First-principles data

Fe$_{3}$Sn$_{7}$ (space group Im-3m) / DFT-r2SCAN / states at Fermi level: 0.624 per eV per atom
digallium trisulfide (space group R-3m) / HSE06+D3 / net moment: 0.00 μB per atom
Na4ThNp3S8 (space group R-3m) / DFT-r2SCAN / sizes of spin moments (with spin-orbit coupling, Np): 3.58 μB / net spin moment (with spin-orbit coupling): 12.60 μB per formula unit
O$_{8}$Te$_{3}$Zn$_{2}$ (space group C2/c) / RPBE (remark: it relaxed far from the starting structure) / static permittivity: 12.1 [lab value: static permittivity = 16.2 (polycrystal, microwave measurement)]
Cl$_{4}$CrLi (space group Imma) / r²SCAN+U / calculated band gap: 1.92 eV
HfO$_{8}$Sr$_{4}$Ti (space group Cmmm) / the RPA on formation and cohesion (on r²SCAN's orbitals) / cohesive energy by the RPA: 6.01 eV per atom
CdCu$_{2}$S$_{4}$Si (space group Pmn2$_{1}$), As atom occupying a Si lattice site, 1 in every 4 substituted / r²SCAN+rVV10 / calculated widest gap near the Fermi level: 0.716 eV / calculated gap between filled and empty levels: 0.102 eV [lab value: undoped CdCu2S4Si (Pmn21): band gap = 2.52 eV (powder, UV/Vis/NIR diffuse reflectance)]
Al$_{2}$Ni$_{4}$YZn (space group R-3m) / DFT-r2SCAN / calculated band gap: 0.00 eV
Ir$_{4}$Ni$_{5}$Si$_{4}$ (space group I4/m) / DFT-r2SCAN / plasma frequency: 3.74 eV / rms Fermi velocity: 3.29 ×10⁵ m/s / resistivity times mean free path: 12.9 ×10⁻¹⁶ Ω m² / lowest plasma frequency: 3.66 eV / highest plasma frequency: 3.77 eV / resistivity times mean free path along best axis: 11.5 ×10⁻¹⁶ Ω m²
FeLaO$_{6}$Te (space group P-31c), absolute temperature 300 K / r²SCAN+U / median free path (heat carriers): 22 nm / median speed (heat carriers): 2.7 km/s / median lifetime (heat carriers): 8.0 ps
S$_{3}$SeV$_{2}$ (space group C2/m) / r²SCAN+rVV10 / elastic constant (C11): 43.3 GPa / elastic constant (C12): 21.4 GPa / elastic constant (C13): 35.6 GPa / elastic constant (C22): 131 GPa / elastic constant (C23): 25.4 GPa / elastic constant (C33): 58.9 GPa
AlPdPt$_{2}$Ti$_{3}$Zn$_{2}$ (space group Amm2) / DFT-PBEsol / elastic Debye temperature: 386.1 K
Dy$_{5}$In$_{4}$Pd$_{2}$ (space group Pbam) / DFT-r2SCAN / plasma frequency: 2.78 eV / rms Fermi velocity: 3.37 ×10⁵ m/s / resistivity times mean free path: 24.3 ×10⁻¹⁶ Ω m² / lowest plasma frequency: 1.76 eV / highest plasma frequency: 3.85 eV / resistivity times mean free path along best axis: 15.0 ×10⁻¹⁶ Ω m²
BiCa$_{2}$CrO$_{6}$ (space group P2$_{1}$/c) / r²SCAN+U / shear modulus: 81 GPa / Young's modulus: 207 GPa
low-temperature germanium disulphide (space group Fdd2), F atom occupying a S lattice site, Wyck. 16b, frac. coords. 0.09 0.27 0.41 / DFT-HSE06 / transition level above valence band (+1/0): 1.88 eV / transition level below conduction band (+1/0): 1.64 eV / transition level above valence band (0/-1): 2.29 eV / transition level below conduction band (0/-1): 1.24 eV
K$_{3}$S$_{6}$TiY$_{2}$ (space group C2/m) / DFT-HSE06 / calculated band gap: 2.24 eV
CsMnSe$_{3}$Sm (space group Cmcm), (010)-oriented surface / DFT-r2SCAN (remark: 4f levels left out) / surface ionization energy: 3.05 eV
magnesium carbodiimide (space group R-3m), under biaxial strain of +2.25% in the (0001) plane / SevenNet-0 (machine-learned potential) / volume: 11.6 Å³ per atom
ruthenium(IV) sulfide (space group Pnnm) / DFT-r2SCAN / mean phonon frequency (Ru): 219 cm-1 / mean phonon frequency (S): 341 cm-1
AgPdZn$_{6}$ (space group P-6m2) / DFT-r2SCAN / reflectance (450 nm): 57 % / reflectance (550 nm): 42 % / reflectance (633 nm): 80 % / reflectance (650 nm): 82 %
Cu$_{4}$Zn$_{5}$ (space group I4/mmm), 16 GPa / SevenNet-l3i5 (machine-learned potential) / lowest optical phonon at the zone centre (negative if imaginary): 134.4 cm⁻¹
MgSe$_{2}$ (space group Pnnm) / DFT-HSE06 / calculated least direct gap: 2.17 eV
La3Rh2Zn (space group P4/mmm) / DFT-r2SCAN / bulk modulus: 71 GPa
Al$_{2}$Co$_{9}$V (space group P4/mmm) / DFT-r2SCAN / states at the Fermi level: 0.71 per eV per atom